hexavanadium tridecaoxide (space group C2/m, No. 12) / r2SCANh / lattice parameter along the a axis 11.880 Å / unit-cell edge length b 3.643 Å / lattice constant c 10.125 Å / lattice parameter β 100.89 degrees; vs experiment: a = 11.922, b = 3.68, c = 10.138 Å (on the paper's own axes)
V4CrMo3 (space group Fmmm, No. 69) / HISS / lowest ω_opt(Γ) (< 0 if imaginary) 177.2 cm-1
R-3m TlBiS2(01-12)/I-42d MgGeP2(110) heterostructure / r2SCAN+rVV10 with HSE06 band edges / band offset VBM(TlBiS2) − VBM(MgGeP2) 0.319 eV / band offset CBM(TlBiS2) − CBM(MgGeP2) -1.37 eV
LiPbPuCl6 (space group P-31c) / r2SCAN+U / average volume per atom 28.0 Å³/atom
BaAg2(CO3)2 (space group P-3) / r2SCAN+rVV10 (remark: elastically unstable) / elastic constant C15 -1.4 GPa
Hf-Si-Y-O-N glass (cation ratio Hf:Si:Y = 59:23:18, N/(N+O) = 0.24) / r2SCAN+rVV10 (remark: a learned potential made the glass) / harmonic heat capacity at 100 K 0.132 J/(g K) / harmonic heat capacity at 150 K 0.196 J/(g K) / harmonic heat capacity at 200 K 0.247 J/(g K) / harmonic heat capacity at 250 K 0.286 J/(g K) / harmonic heat capacity at 300 K 0.316 J/(g K) / harmonic heat capacity at 400 K 0.357 J/(g K)
YHf2NiCu2Al3 (space group Amm2, No. 38) / DFT (r2SCAN) / unscreened intraband plasma energy 3.24 eV / minimum Drude plasma frequency over polarization directions 2.83 eV / energy of the lowest-lying plasmon 15.43 eV / solar energy absorption of an opaque layer 44 % / daylight transmission at 10 nm thickness 24 % / hyperbolic bandwidth 0.00 eV
AgIn3As2Te2 (space group P-4m2, No. 115) / r2SCAN+rVV10 / modulus of elasticity in shear 19 GPa / elastic modulus 50 GPa
CdAs2 (space group C2221) / hybrid DFT (HSE06) / calculated energy gap 1.67 eV; vs experiment: CdAs2 (I4122): band gap = 1.0 eV (298 K)
Co2Ta4Se13 (space group C2/m, No. 12) / r2SCAN+rVV10 / exfoliation energy per unit area 20.88 meV/Å²
Ba2SrPd4Bi3 (space group P-4m2, No. 115) / r2SCAN+rVV10 / interband contribution to ε2 at 0.5 eV 46 / interband contribution to ε2 at 0.75 eV 27 / interband contribution to ε2 at 1 eV 17 / interband contribution to ε2 at 1.25 eV 12 / interband contribution to ε2 at 1.5 eV 19 / interband contribution to ε2 at 2 eV 11
Ba2Mg2Zn (space group C2/c, No. 15) / DFT (r2SCAN) / N(EF) 0.77 per eV per atom
B1 lead(II) telluride, Nb atom occupying a Pb lattice site, sublattice concentration 1/16 / AM05 (remark: doubtful: the moment doesn't fit the electron count, so bands are partly filled on this k-mesh) / net magnetic moment of the simulation cell (spin only) 2.65 μ_B / maximum site-projected spin moment 1.781 μ_B
Cs3Ag3Ta2S8 (space group C2, No. 5) / r2SCAN+rVV10 / elastic constant C11 17.6 GPa / elastic constant C12 7.4 GPa / elastic constant C13 10.6 GPa / elastic constant C22 65.8 GPa / elastic constant C23 13.4 GPa / elastic constant C33 30.3 GPa
Ca2Cu7Al12 (space group P-3) / DFT (r2SCAN) / N(EF) 0.30 per eV per atom
MnPtO4 (space group Cmmm, No. 65) / r2SCAN+U / calculated band gap including spin-orbit coupling 0.00 eV
Gd3YO6 (space group R-3), at 600 K / DFT (r2SCAN) / phonon thermal conductivity (κph) 4.9 W m⁻¹ K⁻¹ / lattice thermal conductivity κ_pure of isotopically pure material 4.9 W m⁻¹ K⁻¹ / phonon thermal conductivity κph in grains of size 100 nm 3.2 W m⁻¹ K⁻¹ / phonon thermal diffusivity 1.9 mm²/s / volumetric heat capacity at constant volume 2.53 MJ/(m³ K) / anharmonic linewidth/frequency (heat-capacity-weighted, %) 3.8
Lu2ZrRh (space group P4/mmm, No. 123), lattice fixed to that of Hf2ZrRh / PET-OMat-S (machine-learned potential) (remark: without LO-TO splitting) / highest optical phonon frequency at Γ 155 cm-1
CsInNbCl6 (space group C2/c, No. 15) / r2SCAN+rVV10 / mh* along b 2.5 mₑ / effective mass of holes normal to the (100) plane 6.2 mₑ / hole effective mass along c 41 mₑ
Mg3Ni (space group Pnma, No. 62) / DFT (r2SCAN) / wavelength at the reflectance minimum 650 nm / reflectivity at the dip wavelength 69 %
lithiowodginite (LiTa3O8), Mn atom occupying a Li lattice site / r2SCAN with HSE06 band edges (remark: further charges may be stable) / (5+/4+) defect level above the top of the valence band 0.35 eV / (5+/4+) defect level below the bottom of the conduction band 4.59 eV / (4+/3+) defect level above the top of the valence band 0.38 eV / (4+/3+) defect level below the bottom of the conduction band 4.56 eV / (3+/2+) defect level above the top of the valence band 1.88 eV / (3+/2+) defect level below the bottom of the conduction band 3.06 eV
tetradymite-type Sb2Te2Se (space group R-3m, No. 166), (01-111) surface plane, top layer Te, then Sb, from the bulk band edges / hybrid DFT (HSE06) / surface ionization potential (IP) 4.62 eV
WNbS4 (space group P-6m2, No. 187), Fe atom occupying a Nb lattice site, sublattice concentration 1/4 / r2SCAN+D3(BJ) / lattice parameter along the a axis 3.208 Å / lattice constant c 12.22 Å / avg. dopant–NN distance (6 neighbors) 2.321 Å / change in cell volume per atom -2.571 %
K2LiRhCl6 (space group P-3m1, No. 164) / r2SCAN+rVV10 / E_form -1.74 eV atom⁻¹
Mn3VBr8 (space group R-3m, No. 166) / r2SCAN+U+rVV10 / me* (∥ ab) 1.7 mₑ
Ca6AuIn5 (space group Cmmm, No. 65) / DFT (r2SCAN) / total DOS at the Fermi energy calculated with SOC 0.48 per eV per atom
V12MoAl3 (space group Pmmm, No. 47) / DFT (r2SCAN) / total magnetic moment per atom 0.00 μB per atom
C14H8O3 (space group P2_12_12, No. 18) / hybrid DFT (HSE06) / calculated energy gap 3.87 eV
MgNiIn (space group Pnma, No. 62), (100) surface plane, 4.3-Å-thick slab / DFT (r2SCAN) / mean nearest-neighbour distance 2.470 Å / slab thickness between the outermost nuclei 2.641 Å / closest atom–atom distance 2.446 Å
tetragonal spinel Cu2GeO4, temperature: 300 K / DFT (r2SCAN) / cubic-to-harmonic force ratio in percent at classical thermal displacements 18 / percentage contribution of four-phonon processes to the scattering of heat-carrying phonons 9 / off-diagonal contribution to lattice thermal conductivity in percent 2
CaAgF3 (space group Pnma, No. 62), (100) surface plane, top layer 2 F, then AgF, from the bulk band edges / DFT (r2SCAN) / CBM depth below vacuum 3.54 eV
Ag3F4 (space group P6_3/m, No. 176) / DFT (r2SCAN) / rms vibrational amplitude of silver in the c direction at 298 K 0.147 Å / 298 K rms displacement ⟨u_⊥c²⟩^(1/2) of silver atoms 0.173 Å / rms vibrational amplitude of fluorine in the c direction at 298 K 0.195 Å / 298 K rms displacement ⟨u_⊥c²⟩^(1/2) of fluorine atoms 0.191 Å